DFT results

Within r²SCAN, tetragonal Bi1 S4 Tl3 (space group I4/mmm, tetragonal) (remark: without LO-TO splitting) is found to have a maximum zone-center phonon frequency (no LO-TO splitting) of 208 cm⁻¹.

Within r²SCAN, tetragonal Ca2 Cu3 Sn4 Zn1 (space group P-4m2, tetragonal) is found to have a lightness (L*) of 73, a CIELAB a* of 2, a colour coordinate b* of -6 and a chroma in the CIE L*a*b* colour space of 6.

Within r²SCAN, Ni6GaAs (space group P4/mmm) is found to have an average volume per atom of 11.1 Å^3/atom.

monoclinic Ni2V2O7 (nickel pyrovanadate) (space group C2/m, monoclinic) was studied in r²SCAN+U, where its ∂Eg/∂p equals -17.1 meV/GPa, its calculated volume deformation potential of the band gap aV equals 2.26 eV, its calculated derivative of the smallest direct gap with respect to ln V equals 2.18 eV, its normalized volume derivative of the magnetic moment, (V/M)(dM/dV) equals 0.05 and its bulk modulus −V(∂P/∂V) equals 133 GPa.

Within r²SCAN+rVV10 shifted to the HSE06 gap, Rb2CuBr7 (space group I4/mmm) is found to have a calculated blueshift of the absorption onset from the bandgap of 0.00 eV, a direct absorption onset at α = 10 μm⁻¹ of 1.16 eV and a photovoltaic efficiency limit of a 0.5 μm film from direct optical transitions of 32.7 %.

MgHgO2 (space group C2/c) was studied in HSE06, where its calculated energy gap equals 3.31 eV.

orthorhombic Ni2S3 (nickel(III) sulfide) (space group Pmn2_1, orthorhombic) was studied in r²SCAN+rVV10, where its calculated direct band gap equals 0.44 eV.

Within r²SCAN+rVV10, rhombohedral Cl1 O1 U1 (space group R-3m, rhombohedral) is found to have a magnetic moment of 0.00 Bohr magnetons per atom.

The (111) face of cubic La3 O6 Y1 (space group Ia-3, cubic) was studied in r²SCAN, where its surface electron affinity χ from a semilocal functional equals 1.77 eV and its E_vac − E_VBM (semilocal DFT) equals 5.27 eV.

Within r²SCAN+SOC, HfMoSi2C4 (space group P3m1) (-1% biaxial strain in the (0001) plane) is found to have a strain energy Es of 3.196 meV atom⁻¹ and an average in-plane stress (tensile positive) of -4.182 GPa.

Within r²SCAN, the (120) face of orthorhombic Li2ZnSiO4 (lithium zinc silicate) (space group Pmn2_1, orthorhombic) (outermost layer Li, subsurface O, Zn, a half layer of O and LiO, from the bulk band edges) is found to have a valence band maximum below the vacuum level of 6.26 eV.

The (110) surface of MgBe2O3 (space group Cmc21) was studied in r²SCAN, where its surface formation energy equals 1.41 J m⁻².

trigonal S2 Se1 Te1 Ti2 (space group P3m1, trigonal) was studied in r²SCAN+rVV10, where its frequency of the lowest Γ-point optical mode (negative values denote imaginary frequencies) equals 31.80 cm⁻¹.

Within LDA, monoclinic Ag1 Al8 Ir1 Pt4 (space group P2/m, monoclinic) (remark: doubtful: it includes the strain energy of another functional's geometry) is found to have a formation enthalpy of -0.88 eV/atom.

Within r²SCAN, Sc2InC (space group P63/mmc) is found to have an In NQCC (absolute value) of 601 MHz, a position of the highest-frequency peak in the indium NQR spectrum of 100 MHz, a principal EFG component Vzz at the C site of 0.49 ×10²¹ V/m² and an EFG asymmetry parameter η at the C site of 0.00.

Within r²SCANh, β-cristobalite silica (space group I-42d, tetragonal) ((001) plane strained biaxially by +1.6%, remaining dimensions unchanged) is found to have a calculated smallest direct gap of 7.311 eV, a strain energy Es of 0.382 meV atom⁻¹ and an average in-plane stress (tensile positive) of 0.866 GPa. In the lab, unstrained SiO2 (P42/mnm) shows an optical gap of 8.75 eV (single crystal, 290 K, optical absorption threshold).

tetragonal Ba1 Mn2 P2 (space group I4/mmm, tetragonal) was studied in HSE06, where its calculated direct band gap equals 1.22 eV.

Within r²SCAN with HSE06 band edges, a strontium-on-silver substitution in maricite-type AgMgVO4 (remark: further charges may be stable) is found to have a N_unpaired (q = +1) of 0.00 and a N_unpaired (q = 0) of 1.

Within r²SCAN+U, ErMnO3 (space group P63cm) is found to have a mn* parallel to the (001) plane of 0.71 m0 and an electron effective mass along c of 13 m0.

Within r²SCAN, trigonal C1 Ta1 V1 (space group P31m, trigonal) is found to have a phonon-limited in-plane resistivity ρab at 300 K of 38.88 micro-ohm cm, an e-ph resistivity at 300 K (I ∥ c) of 29.59 micro-ohm cm, an electron-phonon mass enhancement parameter λ of 0.275 and an electron mean free path at 300 K of 5.932 nm.

triclinic Li1 O5 P1 Te1 (space group P-1, triclinic) was studied in r²SCAN, where its electron effective mass at 12° from [110] equals 1.3 m0, its electron effective mass in a direction tilted 11 degrees from the perpendicular to the ab plane equals 1.7 m0 and its electron effective mass at 8° from [1−10] equals 4.6 m0.

trigonal Mo1 Ta1 Ti1 (space group P3m1, trigonal) was studied in r²SCAN, where its resistivity–mean free path product along the worst axis equals 11.1 ×10⁻¹⁶ Ω m².

Co5Ir4 (space group I4/mmm) was studied in r²SCAN, where its unscreened intraband plasma energy equals 5.69 eV, its minimum unscreened plasma energy over polarizations equals 5.54 eV, its plasmonic quality factor −ε1/ε2 at 633 nm equals 0.54, its solar absorptance αs (opaque) equals 27 %, its daylight transmittance of a 10 nm film equals 14 % and its hyperbolic bandwidth equals 0.00 eV.

orthorhombic Ir3 La4 Ni1 (space group Pmm2, orthorhombic) was studied in r²SCAN, where its principal EFG component Vzz at the Ni site equals 3.87 ×10²¹ V/m², its EFG asymmetry parameter η at the Ni site equals 0.07, its Ni NQCC (absolute value) equals 15.1 MHz and its position of the highest-frequency peak in the nickel NQR spectrum equals 7.58 MHz.

Within r²SCAN+rVV10, monoclinic boron carbide (010) on cubic ceria(111) is found to have a W_sep of 2.75 J m⁻², a smallest cross-interface atomic separation of 1.40 Å and a dipole-induced potential shift at the interface of 0.40 eV.

orthorhombic SrSn(010) on trigonal erbium oxyselenide (0001) was studied in r²SCAN+rVV10, where its smallest cross-interface atomic separation equals 2.51 Å and its dipole-induced potential shift at the interface equals -0.168 eV.

orthorhombic Ge1 Mg1 Sr1 (space group Pnma, orthorhombic) was studied in r²SCAN, where its average volume per atom equals 25.8 Å^3/atom.

Within PBEsol+SOC, trigonal Ba3 Fe1 Nb1 O9 Ta1 (space group P3m1, trigonal) is found to have a magnetic moment of 0.27 Bohr magnetons per atom.

Ba16HfSn7S32 (space group P1) was studied in r²SCAN+rVV10, where its formation enthalpy equals -1.77 eV/atom.

orthorhombic Au2 Eu1 Ge2 Sr1 Zn4 (space group Amm2, orthorhombic) was studied in PBEsol, where its average nearest-neighbor distance around Sr (CN = 16) equals 3.358 Å.

the cubic SiGe(110)/tetragonal zinc germanium phosphide (110) heterointerface was studied in r²SCAN+rVV10 with HSE06 band edges, where its barrier height for holes going from SiGe to ZnGeP2 equals 0.75 eV and its barrier height for electrons going from ZnGeP2 to SiGe equals -0.11 eV.

monoclinic O5 Sc2 Sr2 (space group C2/m, monoclinic) was studied in r²SCAN+rVV10, where its magnetic moment equals 0.00 Bohr magnetons per atom.